Computed values

Mg4Rh7As6 (space group Im-3m, #229) was studied in r²SCAN, where its volume equals 15.5 Å³/atom. Measurements on it find a volume of 15.43 Å³/atom (diffraction).
The (21-30) surface of Th2Ir (space group P6/mmm) was studied in r2SCAN+rVV10, where its surface energy equals 1.01 J/m2.
Within GGA-PBE, a WTiO4(001) slab (space group P21/c, #14) (7.5 Å thick) is found to have a calculated band gap of 0.00 eV.
Within HSE06+D3, CsLa2I4Cl (space group I4/mcm, #140) is found to have a formation energy of -1.79 eV/atom.
LuAuGe (space group F-43m, #216) was studied in r²SCAN, where its volume equals 21.8 Å³/atom. Experiment gives LuAuGe (P63mc) a volume of 19.68 Å³/atom (diffraction).
Cs2RbYF6 (space group Fm-3m, #225) was studied in HSE, where its calculated least direct gap equals 8.32 eV, its density equals 4.00 g/cm³ and its energy above competing phases equals 12 meV/atom.
K4Na4Ni3Ga4 (space group P-3m1, #164) was studied in r2SCAN+rVV10, where its share of sunlight that a flat surface absorbs equals 30 %, its plasmonic quality −ε1/ε2 at 555 nm equals 1.28, its reflectance at 555 nm equals 61 %, its transmittance of daylight through a film 10 nm thick equals 70 %, its contrast of the reflectance between polarisations at 555 nm equals 12 points and its ratio of the second-greatest to the greatest of the three principal plasma energies equals 1.
ScCoBe4 (space group Cmmm, #65) was studied in r²SCAN, where its largest atomic moment equals 1.19 μB, its magnetisation equals 0.16 T, its size of the spin polarisation at Fermi level equals 10 % and its lead of parallel spins over the best other order equals 8 meV per magnetic atom.
Cs2CdGeI6 (space group Pm, #6) was studied in r²SCAN, where its density equals 4.67 g/cm³, its energy above competing phases equals 31 meV/atom and its cohesive energy equals 2.41 eV/atom.
NaTaSO2 (space group P4/mmm) (+1% biaxial strain in the (110) plane) was studied in r²SCAN, where its mean electron effective mass equals 0.32 m_e.
The (11-20) surface of CuPt-ordered In2AsSb (space group R3m) (8.8 Å film) was studied in PBE+D3(BJ) (remark: doubtful: it includes the strain energy of another functional's geometry), where its surface energy equals 0.54 J/m2.
Within r2SCAN+rVV10, TiGaAl2 (space group I4/mmm, #139) is found to have a field gradient Vzz at Ga of 9.99 10²¹ V/m², an asymmetry η of the gradient at Ga of 0.00, a quadrupole resonance frequency of ⁶⁹Ga of 20.65 MHz and a quadrupole coupling of ⁶⁹Ga of 41.30 MHz.
Y2SiBr (space group P63/mmc, #194) was studied in GGA-PBEsol, where its resistivity at 300 K of a square wire 8 nm wide equals 37.8 μΩ cm.
Within GFN1-xTB (tight binding), B2NP (space group P-4m2, #115) (+1.5% axial strain in the [001] direction) is found to have a volume of 8.9 Å³/atom.
Li6Zn2O5 (space group C2/m) was studied in r2SCAN+rVV10, where its density equals 3.37 g/cm³, its energy above competing phases equals 46 meV/atom and its cohesive energy equals 3.98 eV/atom.
SrNbO3 (space group Pnma, #62) was studied in r2SCAN, for the best-conducting or the mean polarisation, where its energy of the lowest plasmon for the best-conducting or the mean polarisation equals 2.22 eV.
Within r²SCAN, cesium metavanadate (CsVO3) (space group Pbcm, #57) is found to have a density of 3.97 g/cm³, an energy above competing phases of -32 meV/atom and a cohesive energy of 5.33 eV/atom.
CaCuSn (space group P63/mmc) was studied in r²SCAN, where its density equals 5.46 g/cm³, its energy above competing phases equals 57 meV/atom, its cohesive energy equals 3.52 eV/atom and its states at Fermi level equals 0.49 per eV per atom.
Within r2SCAN+rVV10, NaCaBiCl6 (space group Imm2, #44) is found to have a net magnetic moment of 0.00 μB/atom.
Within r²SCAN, PtGeO2 (space group R-3m, #166) is found to have a volume of 12.3 Å³/atom.
Within LDA, Cs2ClF (space group P4/mmm) is found to have a volume of 33.2 Å³/atom.
zinc-doped GaSb with a dopant concentration of 10^19.82 cm⁻³, annealed at 450 °C after growth at 600 °C, an anion share of 0.7 and a hydrogen partial pressure of 10^−1 bar was studied in VASP (PBEsol), where its log10 of the holes per cm³ equals 19.82, its log10 of the compensating charge per cm³ equals 14.46 and its supersaturation equals -0.532 eV.
CsHgBi (space group Cmcm, #63) was studied in HSE, where its calculated band gap equals 0.73 eV.
MgCdAs4 (space group F222, #22) was studied in r²SCAN, where its volume equals 24.8 Å³/atom.